Simulation summary

DFT (r2SCAN) predicts that RuSiO₄ [P1, triclinic] has a computed energy gap of 0.00 eV. r2SCAN+rVV10 predicts that Ba2Sr3Sb3 [P63/mcm] has a magnetisation μ0M of 0.034 T and a spin polarization P at the Fermi energy of -4 %. r2SCAN+rVV10 gives Rb2SnBr2Cl4 [I4/mmm] a me* in the ab plane of 0.49 mₑ and an electron effective mass me* along the c direction of 0.37 mₑ. hybrid DFT (HSE06) predicts that SnGa₂In(1 0 1) surface [P4/nmm, tetragonal] (film thickness 4.1 Å) (remark: doubtful) has an electron work function of 4.33 eV. r2SCAN+U gives gadolinite-(Y) (FeBe₂Y₂Si₂O₁₀) a first-order pressure coefficient of the electronic gap of -2.1 meV/GPa, a computed band gap volume deformation potential of 0.32 eV, a computed slope of the minimum direct gap vs. ln(V/V0) of 0.36 eV, a fractional change in magnetic moment per fractional change in volume of 0.00 and a hydrostatic bulk modulus of 156 GPa. DFT (r2SCAN) gives TlSc₂ [P6₃/mmc, hexagonal] a scandium 3d occupation number per atom of 1.8, a mean energy of the filled scandium 3d states measured from the Fermi level of -1.26 eV, a thallium 6s occupation number per atom of 1.4, a mean energy of the filled thallium 6s states measured from the Fermi level of -7.24 eV, a thallium 6p occupation number per atom of 2.9 and a mean energy of the filled thallium 6p states measured from the Fermi level of -1.95 eV. OFR2 gives SnAgSb [F-43m, cubic] a V/N of 25.6 Å^3/atom. DFT-PBEsol gives Sn₂Co₂₁B₆ [Fm-3m, cubic] a V/N of 9.8 Å^3/atom. evGW@r2SCAN gives CsAlS2 [C2/c] a computed Eg (direct) of 6.068 eV. r2SCAN+rVV10 gives Nb₃SI₃Br₃Cl [P3m1, trigonal] a cohesive energy (E_coh) of 4.10 eV per atom, a mass density of 5.31 g/cc and a formation energy with SOC of -1.048 eV per atom. DFT (r2SCAN) predicts that Zr₂Sc [Cmcm, orthorhombic] has a B0 of 82 GPa. DFT-PBEsol predicts that Cd₂PbTe₃ [Cc, monoclinic] has a lowest optical phonon frequency at Γ (imaginary shown as negative) of 16.77 1/cm, a mean high-frequency relative permittivity of 9.540 and a long-wavelength refractive index n∞ averaged over polarisation directions of 3.089. hybrid DFT (HSE06) predicts that Mn₃Ba₂O₈ [C2/m, monoclinic] has a computed energy gap of 3.08 eV. PBEsol on HSE06 bands with spin–orbit coupling predicts that mobile holes (h⁺) in HfSe₃ [P2₁/m, monoclinic] has a μ_drift (300 K) of 65 cm² V⁻¹ s⁻¹, a weighted mobility (T = 300 K) of 56 cm² V⁻¹ s⁻¹, a carrier diffusion coefficient at 300 K of 1.7 cm²/s, a momentum relaxation time at 300 K of 22 fs, a percentage of resistivity due to acoustic-phonon scattering, rounded to the nearest 5 percent of 5 and a conductivity mass (300 K) of 0.61 mₑ. DFT (r2SCAN) gives MnPtZn2 [I4/mmm] a plasma frequency of 4.68 eV, a root-mean-square Fermi velocity of 7.04 ×10⁵ m/s, a product of electrical resistivity ρ and carrier mean free path λ of 16.6 ×10⁻¹⁶ Ω m², a minimum plasma frequency of 4.59 eV, a max. plasma freq. of 4.88 eV and a resistivity–mean free path product along the best axis of 15.1 ×10⁻¹⁶ Ω m². r2SCAN+rVV10 shifted to the HSE06 gap predicts that vacancy-ordered double perovskite ZrTl₂Cl₆ has a zero-frequency electronic refractive index of 2.01, a high-frequency dielectric constant of 4.02, a refractive index at 589 nm of 2.06, an Abbe number (νd) of 24, a direct absorption edge (α = 1 μm⁻¹) of 4.83 eV and a computed absorption onset relative to the band gap of 0.31 eV. DFT-PBEsol predicts that a neutral native strontium interstitial in Pd₄LaSr₃ [P4/mmm, tetragonal] (supercell of 32 atoms) has a DOS near EF (about ±0.4 eV) of 0.427 states/eV per atom. DFT (r2SCAN) gives CrAlSe₃ [Pnma, orthorhombic] (at a temperature of 600 K) a phonon frequency at 50% of cumulative κ_lat (grain size 100 nm) of 64 1/cm and a phonon frequency at 90% of cumulative κ_lat (grain size 100 nm) of 113 1/cm. r2SCAN+rVV10 predicts that AlGa₄AsN₆ [R3, rhombohedral] has a V/N of 11.8 Å^3/atom. hybrid DFT (HSE06) gives Al₃In₅P₄Sb₄ [R3m, rhombohedral] (-0.8% isotropic strain within the (0001) plane) a computed energy gap of 0.23 eV. DFT (r2SCAN) gives Y₆Ge₃Se₂S [C2/m, monoclinic] a V/N of 24.6 Å^3/atom. DFT (r2SCAN) predicts that USr₂N₃ [Fddd, orthorhombic] has a hull distance of 0.0 meV atom⁻¹, a cohesive energy (E_coh) of 5.29 eV per atom, a mass density of 7.46 g/cc and a formation energy with SOC of -1.410 eV per atom. DFT (r2SCAN) gives LaBS₃ [Pna2₁, orthorhombic] a mass density of 3.83 g/cc, a ΔE vs. competing phases of -48 meV atom⁻¹ and a cohesive energy (E_coh) of 5.35 eV per atom. DFT (LDA) predicts that CuHfSi₂(1 0 0) surface [P4/nmm, tetragonal] (film thickness 7.3 Å) has a DOS near EF (about ±0.2 eV) of 0.561 states/eV per atom. rVV10 gives h-BN (uniaxial strain ε = +0.75% along [1-100]) a V/N of 9.2 Å^3/atom. In experiments on unstrained BN (P63/mmc), the volume is 9.04 Å³/atom (diffraction). PBEsol+DMFT predicts that Cu₄Ag₂Ni [R3m, rhombohedral] has a largest long-lived d-shell local moment in the paramagnetic state of 0.323 μB, a max. instantaneous d moment of 1.011 μB and a ratio of the quasiparticle effective mass to the band mass of 1.679. r2SCAN+rVV10 gives Pb₂Li₃Cl₇ [Cmc2₁, orthorhombic] a mean atoms-in-molecules (AIM) basin volume for Li of 3.9 Å^3, a mean atoms-in-molecules (AIM) basin volume for Pb of 24.1 Å^3 and a mean atoms-in-molecules (AIM) basin volume for Cl of 32.7 Å^3. r2SCAN+U shifted to the HSE06 gap gives Ti₁₈Mn₃BaO₃₈ [P-1, triclinic] a computed absorption onset relative to the band gap of 0.07 eV, a direct absorption edge (α = 10 μm⁻¹) of 1.50 eV, an α at 589 nm (direct transitions only) of 5.3 per μm and an ideal PCE at 0.5 μm absorber thickness (direct transitions only) of 29.9 %. DFT (r2SCAN) predicts that TiLuO₃Cl [C2/m, monoclinic] has a shortest Ti–O distance of 1.84 Å, a shortest Lu–O distance of 2.13 Å and a shortest Lu–Cl distance of 2.75 Å. r2SCAN+rVV10 predicts that Ra₂P₇I [P2₁/m, monoclinic] has a hull distance of 0.0 meV atom⁻¹, a cohesive energy (E_coh) of 3.81 eV per atom, a mass density of 4.72 g/cc and a formation energy with SOC of -0.843 eV per atom. DFT (r2SCAN) predicts that ZnRh₄Sr₂As₃ [P-4m2, tetragonal] has a Sr 4d contribution to N(EF) in states per eV per Sr atom of 0.43, a Rh 4d contribution to N(EF) in states per eV per Rh atom of 0.60, a Zn 3d contribution to N(EF) in states per eV per Zn atom of 0.014, an As 4s contribution to N(EF) in states per eV per As atom of 0.037 and an As 4p contribution to N(EF) in states per eV per As atom of 0.49. DFT (r2SCAN) gives Al₅La₃ [Cmcm, orthorhombic] a La 5d contribution to N(EF) in states per eV per La atom of 0.98, a La 4f contribution to N(EF) in states per eV per La atom of 0.067 and an Al 3p contribution to N(EF) in states per eV per Al atom of 0.34.